HSE06 + SOC gives electrons in the conduction band of silver thioantimonite (P2₁/c, no. 14) a Seebeck coefficient at 900 K (doping 1e+18 per cm³) of -721 μV/K, a Seebeck coefficient at 900 K (doping 1e+19 per cm³) of -523 μV/K, a Seebeck coefficient at 900 K (doping 1e+20 per cm³) of -326 μV/K and a Seebeck coefficient at 900 K (doping 1e+21 per cm³) of -138 μV/K.

HSE06 gives rhombohedral aluminum carbide (R-3m, no. 166) (-3% biaxial strain parallel to (10-10)) a calculated smallest direct gap of 2.712 eV.

HSE06 gives Ti2S3 (R-3c) a calculated band gap of 0.00 eV.

PBEsol gives InNTi₂ (R3m, no. 160) a formation energy of -1.20 eV/atom.

r²SCAN gives Cu₃GeS₄ (Pmn2₁, no. 31) an electrons per atom (filled shells, Cu 3d) of 9.6, a band centre from the Fermi level (filled shells, Cu 3d) of -2.12 eV, an electrons per atom (filled shells, Ge 4s) of 1.3, a band centre from the Fermi level (filled shells, Ge 4s) of -10.50 eV, an electrons per atom (filled shells, Ge 4p) of 2.2 and an electrons per atom (filled shells, S 3p) of 4.8.

r²SCAN gives Fe₄NbSc (F-43m, no. 216) a states at the Fermi level of 0.70 per eV per atom.

r²SCAN predicts that CeNp₃S₄ (Cmmm, no. 65) has a formation energy of -2.14 eV/atom.

HSE06 gives Na₂PtS₂ (Immm, no. 71) (under uniaxial strain of +1.6% in the [010] direction) a longest distance from Pt to its first shell of neighbours of 2.349 Å and a mean transverse strain of -0.239 %.

r²SCAN predicts that AuNiPd (Cmcm, no. 63) has a volume of 14.6 Å³/atom.

r²SCAN predicts that AlLa₄Si₃ (Pmm2, no. 25) has an elastic constant (C11) of 119 GPa, an elastic constant (C12) of 38.7 GPa, an elastic constant (C13) of 27.4 GPa, an elastic constant (C22) of 107 GPa, an elastic constant (C23) of 45.3 GPa and an elastic constant (C33) of 116 GPa.

r²SCAN gives Na3CaSi8 (P-3m1) a shear modulus of 26 GPa and a Young's modulus of 67 GPa.

r²SCAN shifted to the HSE06 gap gives AgCs₂F₆Li (P-3m1, no. 164) a refractive index at long wavelengths of 1.64, an electronic permittivity of 2.69, a refractive index at 589 nm of 1.68, a birefringence at long wavelengths of 0.077, a birefringence at 589 nm of 0.094 and a Abbe number of 18.

r²SCAN predicts that AgF₄Rb₃ (Immm, no. 71) has a static dielectric constant of 6.4.

r²SCAN gives V2CuAl (P4/mmm) a resistivity times mean free path along worst axis of 18.1 ×10⁻¹⁶ Ω m².

SevenNet-0 (machine-learned potential) gives N substituting for O (site 14 of 15) in Ti8O15 (P-1) (1 in 30) a substitution energy of 2.72 eV.

rVV10 gives GeBiTe2Se (C2) a shear modulus (Hill average) of 12.54 GPa, a Young's modulus (Hill average) of 32.38 GPa, a highest zone-centre vibration of the computed cell of 271.8 cm⁻¹, an energy of mixing from GeBiTe3 and GeBiSe3 in the P-31m structure of 7.030 meV/atom and a Poisson's ratio (Hill average) of 0.290.

r²SCAN gives a H interstitial defect next to a substitutional C impurity at the P site in indium phosphide a binding energy (positive if they attract) (C_P(-1) + H_i(+1) → C_P–H_i(0)) of 1.31 eV.

PBEsol predicts that spinel Fe₂O₄Pb (remark: not the ground state; without LO-TO splitting) has a highest zone-center phonon frequency of 536 cm-1.

LDA gives HgMg3Te2Se2 (Cmm2) (remark: doubtful) a mean electronic relative permittivity of 7.079 and a long-wavelength refractive index (mean over directions) of 2.661.

r²SCAN+rVV10 gives LaLi₃Te₆Y₂ (C2/m, no. 12) a mean Bader charge (Li) of 0.91 e, a mean Bader charge (La) of 1.73 e, a mean Bader charge (Y) of 1.87 e and a mean Bader charge (Te) of -1.36 e.

r²SCAN predicts that vanadium diphosphide (I4/mcm, no. 140) has a Neel temperature of 719 K, a mean field temperature of 943 K, a magnon bandwidth of 763 meV and a fastest magnon speed of 140 km/s.

r²SCAN+rVV10 with HSE06 band edges predicts that I4/mcm Fe2B(001) on 4H SiC(11-20) (remark: this method failed a lab check: a barrier's change between two metals on one substrate) has a hole barrier of 1.72 eV.

r²SCAN with HSE06 band edges predicts that Si on V's site in LaVO4 (P21/c) (remark: further charges may be stable) has an emission width at 300 K (electron capture at charge 0) of 0.67 eV.

r²SCAN+rVV10 with HSE06 band edges gives Pnma SrH2(011) on F-43m ZnTe(110) a valence offset (film less substrate) of -1.24 eV and a conduction offset (film less substrate) of 0.933 eV.

r²SCAN+rVV10 predicts that CoFeS₂ (Aem2, no. 39) has an isochoric specific heat at 298 K of 0.497 J/(g K).

r²SCAN gives Ga₂GeSr (Pnma, no. 62) a formation energy of -0.43 eV/atom.

r²SCAN predicts that AlInS₄Zn (I-4, no. 82) (remark: without LO-TO splitting) has a highest zone-center phonon frequency of 458 cm-1.

r²SCAN gives Au₃Ga₅Sr₂ (Ibam, no. 72) a states at the Fermi level of 0.36 per eV per atom.

r²SCAN predicts that Ag₂Al₂SSe₃ (C2, no. 5) has a specific heat at 300 K of 0.341 J/(g K).

r²SCAN gives F₅Fr (C2/c, no. 15) a nearest neighbours (F–F) of 1.42 Å and a nearest neighbours (Fr–F) of 3.00 Å.

As measured, K2SO4 (Pnma) has a field gradient asymmetry of 0.42 (for S, by solid-state NMR) and a quadrupole coupling of 0.959 MHz (for S, for ³³S, by solid-state NMR). r²SCAN gives β-potassium sulfate a field gradient Vzz (S) of -0.47 ×10²¹ V/m², a field gradient's asymmetry (S) of 0.47, a quadrupole coupling size (S) of 0.786 MHz and a highest NQR line (S) of 0.407 MHz.

EAM (force field) gives AgCo₂Ni₅ (P2, no. 3) (-0.75% biaxial strain parallel to (001)) an energy relative to the unstrained cell of 1.214 meV/atom and a mean in-plane stress, positive in tension of -2.241 GPa.